First-principles data

Crystal, Space group, Case, experimental value, Method, Remark, Maximum zone-center phonon frequency (no LO-TO splitting) [cm^-1]
YC6, Pm-3m, -, -, DFT (PBEsol), without LO-TO splitting, 1567
ZrTaAl₂, P4/mmm, -, -, DFT-LDA, without LO-TO splitting, 317
carborundum, P3m1, at 2.5 GPa, "SiC (3-layer polytype, F-43m) at ambient pressure: highest zone-centre phonon 795 cm⁻¹ (Raman)", DFT (PBEsol), without LO-TO splitting, 931
FeCoPtNi, P4mm, -, -, EAM (force field), without LO-TO splitting, 296
B₂AlP₂As, P3m1, -, -, MACE-MPA-0 (machine-learned potential), doubtful: it relaxed to a cell whose proportions differ from the given one's by over 8%; without LO-TO splitting, 510
w-boron nitride, P6₃mc, +2% biaxial strain in the (10-10) plane, "unstrained BN (hexagonal, AA' stacking, P63/mmc): highest zone-centre phonon 1366 cm⁻¹ (Raman spectroscopy)", PET-OMat-S (machine-learned potential), without LO-TO splitting, 1085
hexagonal Li3P, P63/mmc, +1% biaxial strain in the (0001) plane, -, PBEsol+D3, without LO-TO splitting, 508
KLaO2, R-3m, -, -, DFT (PBEsol), without LO-TO splitting, 413